According to DFT (r2SCAN), HoIn in Pm3̄m, no. 221 has a ΔE_hull of 12 meV atom⁻¹, a DOS(E_F) of 0.46 per eV per atom, a band value of the electronic specific heat coefficient of 2.18 mJ/(mol K²) and a D_calc of 9.02 g/cc.
At the DFT (r2SCAN) level, NiAs-type MoN in P63/mmc shows a ΔE_hull of 60 meV atom⁻¹, a cohesive energy of 5.69 eV per atom, a DOS(E_F) of 0.45 per eV per atom, a band value of the electronic specific heat coefficient of 2.10 mJ/(mol K²) and a D_calc of 9.17 g/cc. As measured, MoN (hexagonal) has a density of 9.18 g/cm³ (theoretical (full) density).
At the DFT (r2SCAN) level, MgPtAl2 in Cmcm shows a ΔE_hull of 0.0 meV atom⁻¹, a cohesive energy of 4.41 eV per atom, a DOS(E_F) of 0.32 per eV per atom, a band value of the electronic specific heat coefficient of 3.00 mJ/(mol K²), a D_calc of 6.61 g/cc and a spin-orbit-corrected formation energy per atom of -0.763 eV per atom.
At the r2SCAN+rVV10 level, AuLa₄SeTe₂ in P2/m, no. 10 shows a ΔE_hull of 23 meV atom⁻¹, a cohesive energy of 5.24 eV per atom, a DOS(E_F) of 0.83 per eV per atom, a band value of the electronic specific heat coefficient of 15.76 mJ/(mol K²), a D_calc of 7.16 g/cc and a spin-orbit-corrected formation energy per atom of -1.694 eV per atom.
According to DFT (r2SCAN), Er3Cu4Sn4 in Immm (remark: 4f levels left out) has a ΔE_hull of 18 meV atom⁻¹, a DOS(E_F) of 0.19 per eV per atom, a band value of the electronic specific heat coefficient of 5.0 mJ/(mol K²), a D_calc of 9.25 g/cc and a spin-orbit-corrected formation energy per atom of -0.541 eV per atom.
At the DFT (r2SCAN) level, Sc5Cu4Ag in P4/mmm shows a ΔE_hull of 2 meV atom⁻¹, a cohesive energy of 4.13 eV per atom, a DOS(E_F) of 0.64 per eV per atom, a band value of the electronic specific heat coefficient of 15.1 mJ/(mol K²) and a D_calc of 5.56 g/cc.
At the r2SCAN+rVV10 level, non-crystalline SiO₀.₈₁₉N₀.₇₈₇ (remark: a learned potential made the glass) shows a S_vib at T = 300 K of 1.37 k_B per atom and a zero-point energy per atom of 109 meV atom⁻¹.
At the PBEsol+DMFT level, layered perovskite O₄RuSr₂ in I4/mmm, no. 139 (at 10 GPa) shows a coefficient of the T-linear term in the electronic heat capacity of 15.281 mJ/(mol K²). Experimentally, O4RuSr2 (I4/mmm) has a Sommerfeld coefficient of 38.22 mJ/(mol K²) (from 1.5 to 7 K, from the heat capacity, on a single crystal).
According to DFT (r2SCAN), CeCoGa in C2/m has a ΔE_hull of 0.0 meV atom⁻¹, a cohesive energy of 4.37 eV per atom, a DOS(E_F) of 0.64 per eV per atom, a band value of the electronic specific heat coefficient of 4.50 mJ/(mol K²) and a D_calc of 8.20 g/cc.
According to r2SCAN+U, MnCrAsO6 in P42nm has an entropy of lattice vibrations at 50 K of 1.8 J/(mol K), an entropy of lattice vibrations at 100 K of 16.2 J/(mol K), an entropy of lattice vibrations at 200 K of 65.7 J/(mol K), an entropy of lattice vibrations at 298 K of 117.9 J/(mol K), an entropy of lattice vibrations at 600 K of 243.9 J/(mol K) and an entropy of lattice vibrations at 1000 K of 350.1 J/(mol K).
At the DFT-LDA level, CaMg₃Te₄ in Pm3̄m, no. 221 shows an average linear thermal expansion coefficient at 300 K of 19.09 ppm/°C, a mean Gruneisen parameter ⟨γ⟩ (300 K) of 1.907, a constant-pressure heat capacity (Cp) at 300 K of 198.56 J/(mol K) and an entropy S at T = 298.15 K of 324.24 J/(mol K).
According to DFT (r2SCAN), CHf₄N in Imma, no. 74 has a ΔE_hull of 52 meV atom⁻¹, a cohesive energy of 7.34 eV per atom, a DOS(E_F) of 0.61 per eV per atom, a band value of the electronic specific heat coefficient of 8.70 mJ/(mol K²), a D_calc of 12.91 g/cc and a spin-orbit-corrected formation energy per atom of -1.030 eV per atom.
At the DFT (r2SCAN) level, Ta3Nb2Mo in P21/m shows a ΔE_hull of 18 meV atom⁻¹, a cohesive energy of 7.13 eV per atom, a DOS(E_F) of 1.00 per eV per atom, a band value of the electronic specific heat coefficient of 14.16 mJ/(mol K²), a D_calc of 12.99 g/cc and a spin-orbit-corrected formation energy per atom of -0.070 eV per atom.
According to DFT (r2SCAN), Zr5Co19P12 in P-62m has a ΔE_hull of 0.0 meV atom⁻¹, a cohesive energy of 5.26 eV per atom, a DOS(E_F) of 0.42 per eV per atom, a band value of the electronic specific heat coefficient of 35.3 mJ/(mol K²) and a D_calc of 7.55 g/cc.
According to DFT (r2SCAN), BiPt₉Sc₂ in P4/mmm, no. 123 has a ΔE_hull of 39 meV atom⁻¹, a cohesive energy of 5.88 eV per atom, a DOS(E_F) of 0.51 per eV per atom, a band value of the electronic specific heat coefficient of 14.5 mJ/(mol K²), a D_calc of 17.37 g/cc and a spin-orbit-corrected formation energy per atom of -0.701 eV per atom.
According to DFT (r2SCAN), Al₉NbTi₂ in P3̄m1, no. 164 has an average linear thermal expansion coefficient at 300 K of 10.54 ppm/°C, a mean Gruneisen parameter ⟨γ⟩ (300 K) of 1.622, a constant-pressure heat capacity (Cp) at 300 K of 271.4 J/(mol K) and an entropy S at T = 298.15 K of 273.4 J/(mol K).
At the DFT (r2SCAN) level, OPSc₂ in R3̄m, no. 166 shows a ΔE_hull of 210 meV atom⁻¹, a cohesive energy of 5.84 eV per atom, a DOS(E_F) of 0.35 per eV per atom, a band value of the electronic specific heat coefficient of 3.28 mJ/(mol K²) and a D_calc of 3.88 g/cc.
According to PBEsol+DMFT, CaNbP in P4/nmm, no. 129 has a coefficient of the T-linear term in the electronic heat capacity of 7.173 mJ/(mol K²).
At the DFT (r2SCAN) level, BiRhZr in F4̄3m, no. 216 shows an isochoric heat capacity C_V at T = 50 K of 24.3 J/(mol K), an isochoric heat capacity C_V at T = 100 K of 51.9 J/(mol K), an isochoric heat capacity C_V at T = 200 K of 67.8 J/(mol K), an isochoric heat capacity C_V at T = 298 K of 71.4 J/(mol K), an isochoric heat capacity C_V at T = 600 K of 74.1 J/(mol K) and an isochoric heat capacity C_V at T = 1000 K of 74.4 J/(mol K).
At the DFT (r2SCAN) level, ZrIrIn in Pnma shows a ΔE_hull of 24 meV atom⁻¹, a cohesive energy of 5.78 eV per atom, a DOS(E_F) of 0.48 per eV per atom, a band value of the electronic specific heat coefficient of 3.42 mJ/(mol K²), a D_calc of 11.19 g/cc and a spin-orbit-corrected formation energy per atom of -0.702 eV per atom.
At the PBEsol+DMFT level, Fe₃Mn₂Ni₂ in C2/m, no. 12 (remark: not the ground state) shows a coefficient of the T-linear term in the electronic heat capacity of 47.761 mJ/(mol K²).
At the a learned potential, harmonic, on a structure that the potential relaxed and DFT didn't level, Hf6NiSb2 in P-62m shows an edge ratio ν_high/ν_low of the lowest-lying vibrational band gap predicted by an ML potential (1 for a gapless spectrum) of 1.09, a zero-point vibrational energy (ZPVE) from a machine-learning interatomic potential of 24.4 meV atom⁻¹ and a vibrational entropy at 298 K from a machine-learning potential of 346.5 J/(mol K).
At the DFT (r2SCAN) level, La2Ni2In in Cmmm shows a ΔE_hull of 0.0 meV atom⁻¹, a cohesive energy of 4.37 eV per atom, a DOS(E_F) of 0.65 per eV per atom, a band value of the electronic specific heat coefficient of 7.65 mJ/(mol K²) and a D_calc of 7.32 g/cc. In the lab, La2Ni2In (P4/mbm) shows a Sommerfeld coefficient of 13 mJ/(mol K²) (from 1 to 4 K, from the heat capacity, on single crystals).
According to DFT (PBEsol), GaGeMo₆ in Pm3̄, no. 200 has an average linear thermal expansion coefficient at 300 K of 6.244 ppm/°C, a mean Gruneisen parameter ⟨γ⟩ (300 K) of 1.818, a constant-pressure heat capacity (Cp) at 300 K of 188.80 J/(mol K) and an entropy S at T = 298.15 K of 225.92 J/(mol K).
At the PBEsol+DMFT level, In₂PdRh in Fm3̄m, no. 225 (on the lattice of PdNiIn2) shows a coefficient of the T-linear term in the electronic heat capacity of 4.744 mJ/(mol K²).
At the DFT (r2SCAN) level, BiSbSc₂Ti₂ in I4mm, no. 107 shows a ΔE_hull of 47 meV atom⁻¹, a cohesive energy of 4.37 eV per atom, a DOS(E_F) of 0.64 per eV per atom, a band value of the electronic specific heat coefficient of 9.00 mJ/(mol K²), a D_calc of 6.51 g/cc and a spin-orbit-corrected formation energy per atom of -0.644 eV per atom.
At the r2SCAN, harmonic level, CSiTi₂ MAX phase shows a r2SCAN ratio of the top to the bottom of the first phonon gap (1 if gapless) of 1.38, an E_ZPE (r2SCAN) of 66.1 meV atom⁻¹ and a r2SCAN vibrational entropy at 298 K of 72.4 J/(mol K).
At the PBEsol+DMFT level, Ge₂IrNiSi₂ in R3̄m, no. 166 shows a coefficient of the T-linear term in the electronic heat capacity of 5.190 mJ/(mol K²).
At the DFT (r2SCAN) level, AuGa₃Na in I4mm, no. 107 shows a ΔE_hull of 23 meV atom⁻¹, a cohesive energy of 2.85 eV per atom, a DOS(E_F) of 0.37 per eV per atom, a band value of the electronic specific heat coefficient of 4.35 mJ/(mol K²), a D_calc of 7.22 g/cc and a spin-orbit-corrected formation energy per atom of -0.256 eV per atom.
At the DFT (r2SCAN) level, B₄GdIr₄ in P4₂/n, no. 86 shows a ΔE_hull of 0.0 meV atom⁻¹, a cohesive energy of 6.98 eV per atom, a DOS(E_F) of 0.23 per eV per atom, a band value of the electronic specific heat coefficient of 4.77 mJ/(mol K²), a D_calc of 13.99 g/cc and a spin-orbit-corrected formation energy per atom of -0.602 eV per atom.
According to DFT (r2SCAN), Ti6Co7Ga16 in I4/mmm has a ΔE_hull of 67 meV atom⁻¹, a cohesive energy of 4.02 eV per atom, a DOS(E_F) of 0.50 per eV per atom, a band value of the electronic specific heat coefficient of 33.9 mJ/(mol K²) and a D_calc of 7.52 g/cc.
According to DFT (r2SCAN), Si in Ia3̄, no. 206 (at 2 GPa) has a wavenumber of the lowest-lying optical phonon at the Brillouin zone centre (negative if imaginary) of 173.7 cm⁻¹, a constant-pressure heat capacity (Cp) at 300 K of 20.13 J/(mol K) and an entropy S at T = 298.15 K of 19.81 J/(mol K). Measurements on Si (Fd-3m) at ambient pressure find a standard entropy of 18.83 J/(mol K) (298.15 K). Measurements on Si (amorphous) at ambient pressure find a heat capacity of 21 J/(mol K) (276 to 323 K).